Experimental results

[measured] H6C5N2 (I-4, Z = 16, 168 K, diffraction): unit cell volume = 2071 Å³, or 9.96 Å³ per atom
[measured] PrCuSeO (P4/nmm, 8 atoms per cell): unit cell volume = 140 Å³, or 17.50 Å³ per atom
[measured] CdIn2Te4 (thiogallate, I-4, Z = 2): unit cell volume = 477.3 Å³, or 34.09 Å³ per atom
[measured] GaN (β, F-43m, 8 atoms per cell): unit cell volume = 92.35 Å³, or 11.54 Å³ per atom
[measured] Pr2Sn2O7 (pyrochlore, Fd-3m, Z = 8): unit cell volume = 1192 Å³, or 13.55 Å³ per atom
[measured] LiBr (rock salt, Fm-3m, Z = 4, X-ray diffraction): unit cell volume = 164.6 Å³, or 20.57 Å³ per atom
[measured] Sr3SnO (cubic antiperovskite, Pm-3m, 5 atoms per cell, X-ray diffraction): unit cell volume = 135.6 Å³, or 27.12 Å³ per atom
[measured] Bi2O2Te (tetragonal layered, I4/mmm, 10 atoms per cell): unit cell volume = 201.2 Å³, or 20.12 Å³ per atom
[measured] HoMnO3 (hexagonal, P63cm, 30 atoms per cell): unit cell volume = 373.1 Å³, or 12.44 Å³ per atom
[measured] SnS (NaCl type, Fm-3m, 8 atoms per cell, 298 K): unit cell volume = 195.1 Å³, or 24.39 Å³ per atom
[measured] Cs2LiVS4 (Fddd, Z = 8, diffraction): unit cell volume = 1919 Å³, or 29.98 Å³ per atom
[measured] K2ReH9 (P-62m, Z = 3, powder, synchrotron X-ray diffraction): unit cell volume = 440.1 Å³, or 12.23 Å³ per atom
[measured] ZrH7CN4F5 (Pnma, 72 atoms per cell, 295 K, diffraction): unit cell volume = 741.7 Å³, or 10.30 Å³ per atom
[measured] LiBi (CuAu (L1_0) type, room-temperature modification, P4/mmm, Z = 1, 2-atom tetragonal cell): unit cell volume = 48.28 Å³, or 24.14 Å³ per atom
[measured] AlAgTe2 (I-42d, Z = 4, diffraction): unit cell volume = 468.9 Å³, or 29.31 Å³ per atom
[measured] Fe2O3 (R-3c, hexagonal axes, 30 atoms per cell, diffraction): unit cell volume = 301.9 Å³, or 10.06 Å³ per atom
[measured] MnB2 (hexagonal, P6/mmm, Z = 1): unit cell volume = 23.81 Å³, or 7.94 Å³ per atom
[measured] Ni3TeMo2O11 (C2/m, 68 atoms per cell, 293 K, diffraction): unit cell volume = 821.7 Å³, or 12.08 Å³ per atom
[measured] Ni3Bi2S2 (C2/m, Z = 4, diffraction): unit cell volume = 511.8 Å³, or 18.28 Å³ per atom
[measured] YbHg3 (Ni3Sn type, P63/mmc, 8 atoms per cell): unit cell volume = 189.2 Å³, or 23.65 Å³ per atom
[measured] NiP3 (Im-3, 32 atoms per cell, X-ray diffraction): unit cell volume = 477.4 Å³, or 14.92 Å³ per atom
[measured] MnSbPd2 (Fm-3m, Z = 4, polycrystal, X-ray diffraction): unit cell volume = 265.1 Å³, or 16.57 Å³ per atom
[measured] TaS2 (2s, P63/mmc, 6 atoms per cell): unit cell volume = 115.2 Å³, or 19.19 Å³ per atom
[measured] PuB (Fm-3m, Z = 4, diffraction): unit cell volume = 119.1 Å³, or 14.89 Å³ per atom
[measured] V4ZnH4C4N2O10 (Cmcm, Z = 4, 223 K, diffraction): unit cell volume = 1154 Å³, or 11.54 Å³ per atom
[measured] Si (dense form, cubic, Ia-3, 16 atoms per cell): unit cell volume = 292.8 Å³, or 18.30 Å³ per atom
[measured] BaCuF4 (Cmc21, Z = 4, diffraction): unit cell volume = 347.2 Å³, or 14.46 Å³ per atom
[measured] YNi3Ga2 (alloy, P6/mmm, 18 atoms per cell, X-ray powder diffraction): unit cell volume = 269.5 Å³, or 14.97 Å³ per atom
[measured] K4Mo5H4Se2O23 (C2, Z = 4, 293 K, diffraction): unit cell volume = 2197 Å³, or 14.45 Å³ per atom
[measured] K5Ag2As3Se9 (Pnma, 76 atoms per cell, diffraction): unit cell volume = 2234 Å³, or 29.40 Å³ per atom
[measured] Al (fcc, Fm-3m, 4 atoms per cell, 298 K, X-ray diffraction): unit cell volume = 66.43 Å³, or 16.61 Å³ per atom
[measured] NiO (rock salt, Fm-3m, 8 atoms per cell, XRD): unit cell volume = 72.83 Å³, or 9.10 Å³ per atom